Reported measurements

Q: What unit cell volume has been measured for Sn2Rh (CuAl2 type (C16), I4/mcm, 12 atoms per cell)?
A: 232 Å³.

Q: What unit cell volume has been measured for FeClO (Pmmn, 6 atoms per cell, diffraction)?
A: 98 Å³.

Q: What unit cell volume has been measured for KMgF3 (parascandolaite, Pm-3m, Z = 1)?
A: 64 Å³.

Task: give the experimental result for NdIO (P4/nmm, 6 atoms per cell).
Answer: unit cell volume 150 Å³